[DFT (r2SCAN)] Ni15Fe2La2 (space group R-3m): mean Bader charge on lanthanum atoms = 1.47 e, mean Bader charge on iron atoms = 0.43 e, mean Bader charge on nickel atoms = -0.25 e
[DFT (r2SCAN)] Li8Pt (space group I4/mmm), (001) biaxial strain, ε = -1.2%: electronic DOS in a window of about ±0.2 eV centered on the Fermi energy = 0.370 states/eV per atom
[r2SCAN + SOC] Pt2NiV (space group I4/mmm): magnetic anisotropy energy density = 1.38 MJ/m³, E_MAE = 0.47 meV per magnetic atom
[DD-RSH-CAM] Zn2HgSe3 (space group Cc), interstitial H (H_i): (+/0) defect level above the top of the valence band = 1.88 eV, donor ionization energy (+/0) = 0.00 eV
[DFT (r2SCAN)] Ti3MgLa2Sr2O12 (space group P21/c): m*h,∥c = 1.4 m_e, mh* (∥ b) = 3.0 m_e
[r2SCAN with HSE06 band edges] CaSeO4 (space group I41/a), O vacancy (remark: further charges may be stable): ZPL energy for electron capture by the +2 charge state = 4.08 eV, dFC (electron capture, initial charge state +2) = 2.95 eV, average phonon energy for electron capture in charge state +2 = 41 meV, lower limit of the Huang-Rhys parameter for electron capture at q = +2 = 71.4, classical barrier for nonradiative electron capture in the +2 charge state = 0.11 eV, photoluminescence peak energy for radiative recombination of a conduction-band electron with the defect in charge state +2 = 1.13 eV
[r2SCAN+D3(BJ)] δ-SnAu, (0001) biaxial strain, ε = +2.4%: volume per atom = 23.2 A^3/atom; vs experiment: unstrained SnAu (P63/mmc): volume = 22.35 Å³/atom (diffraction)
[DFT (r2SCAN)] CrNbSi4 (space group C2/m): Nb-site Vzz = 6.19 ×10²¹ V/m², ηQ(Nb) = 0.58, magnitude of the Nb quadrupole coupling constant = 47.9 MHz, highest ν_NQR(Nb) = 7.75 MHz, Cr-site Vzz = 2.29 ×10²¹ V/m², ηQ(Cr) = 0.64
[DFT (r2SCAN)] Ce2SrSe2F4 (space group I4/mmm): ΔEf = -3.57 eV atom⁻¹
[DFT (r2SCAN)] Pb3C2Ge (space group Cm): volume per atom = 22.6 A^3/atom
[DFT (r2SCAN)] Zr8C4O (space group P-4m2): volume per atom = 15.8 A^3/atom
[hybrid DFT (HSE06)] In2Ra2O5 (space group Ima2), vacant In site (Va_In), crystallographic site 4b, atomic coordinates (0.25, 0.56, 0.02): (-/3-) defect level above the top of the valence band = 1.54 eV, (-/3-) defect level below the bottom of the conduction band = 0.35 eV
[DFT (r2SCAN)] SnRu6Ti5 (space group Immm): number of 5p electrons per tin atom in filled states = 2.9, occupied Sn 5p band centre relative to EF = -4.29 eV
[DFT (LDA)] SrOBr (space group C2/m), under 1.5 GPa: lowest ω_opt(Γ) (< 0 if imaginary) = 85.66 cm⁻¹
[DFT (r2SCAN)] AuCu6Pd (space group P-6m2): nearest-neighbour spacing d(Cu–Cu) = 2.53 Å, distance between the nearest copper and gold atoms = 2.62 Å, distance between the nearest palladium and copper atoms = 2.62 Å
[r2SCAN+U and HSE06] VCrInF6 (space group P312): C11 = 77.6 GPa, C12 = 45.7 GPa, C13 = 26.4 GPa, C33 = 41.1 GPa, C44 = 10.2 GPa, C15 = 3.1 GPa